orthorhombic ZrNaNSe (space group #59) by r2SCAN -> volume 18.8 Å³/atom
chalcopyrite BeCN2 (space group I-42d) by rev-vdW-DF2 -> volume 6.2 Å³/atom
hexagonal Zn3Ni2Ca (space group #191) by r2SCAN -> volume 15.4 Å³/atom
hexagonal SrP (space group #189) by r2SCAN -> volume 28.5 Å³/atom; vs experimental value: volume = 28.14 Å³/atom (diffraction)
hexagonal AlB4O6N (space group #186) by r2SCAN -> volume 7.5 Å³/atom
triclinic LiBr3·2H2O (space group #1) by r²SCAN+rVV10 -> volume 15.9 Å³/atom
trigonal VTaN (space group #156) by r2SCAN -> volume 12.0 Å³/atom
tetragonal InTiN2 (space group #123), 1 + 1 superlattice by PBEsol -> volume 11.1 Å³/atom
tetragonal TlMn2AsSe (space group #107) by r²SCAN+rVV10 -> volume 23.5 Å³/atom
alpha-aluminum hydride, at 3 GPa by PBEsol -> volume 7.5 Å³/atom; vs experimental value: AlH3 (Pnnm) at ambient pressure: volume = 9.52 Å³/atom (293 K, diffraction)
orthorhombic Ni3AsP2 (space group #36), no spin by r2SCAN -> volume 12.9 Å³/atom
tetragonal barium peroxide (space group #139) by r2SCAN -> volume 16.6 Å³/atom; vs experimental value: volume = 16.33 Å³/atom (diffraction)
monoclinic Fe2Li3O5 (space group #12) by r²SCAN+U -> volume 8.8 Å³/atom
CsCl-type ruthenium aluminide by optB86b-vdW -> volume 13.4 Å³/atom; vs experimental value: volume = 13.39 Å³/atom (diffraction)
LaCuSi (space group P63/mmc) by PBE -> volume 21.6 Å³/atom; vs experimental value: volume = 21.41 Å³/atom (diffraction)
trigonal Al2PAs (space group #156), +1.2% biaxial strain in the (0001) plane by PBE -> volume 22.6 Å³/atom
trigonal B2NAs (space group #156) by PBE -> volume 10.0 Å³/atom
rutile tin dioxide, at 8 GPa by PET-MAD-S 1.6 (machine-learned potential) -> volume 11.6 Å³/atom; vs experimental value: SnO2 (P42/mnm) at ambient pressure: volume = 11.92 Å³/atom (diffraction)
tetragonal Au4Ag (space group #87) by r2SCAN -> volume 17.5 Å³/atom
monoclinic MgPbGe2O6 (space group #15) by r²SCAN+rVV10 -> volume 12.6 Å³/atom
orthorhombic Re4W2B3 (space group #60) by r2SCAN -> volume 12.5 Å³/atom
tetragonal BiAcRa2O6 (space group #87) by r2SCAN -> volume 18.2 Å³/atom
cubic Ru3Zr (space group #221) by PW91 -> volume 15.6 Å³/atom
cubic ZnO (zinc oxide) (space group #216), at 4 GPa by LDA -> volume 11.1 Å³/atom; vs experimental value: ZnO (P63mc) at ambient pressure: volume = 11.90 Å³/atom (293 K, diffraction)
orthorhombic WThB2 (space group #62) by r2SCAN -> volume 14.2 Å³/atom
rhombohedral LuAgS2 (space group #166) by r²SCAN+rVV10 -> volume 20.4 Å³/atom
tetragonal ZnK2I2F2 (space group #139) by optB86b-vdW -> volume 24.4 Å³/atom
rhombohedral AgAl (space group #166) by LDA -> volume 15.7 Å³/atom
monoclinic InYBaTe3 (space group #12) by PBE -> volume 37.1 Å³/atom
tetragonal BiSrK (space group #129) by r²SCAN+rVV10 -> volume 45.0 Å³/atom
orthorhombic AlLuF6 (space group #20) by r2SCAN -> volume 11.9 Å³/atom
monoclinic CoNiLi2O4 (space group #10) by r²SCAN+U -> volume 8.2 Å³/atom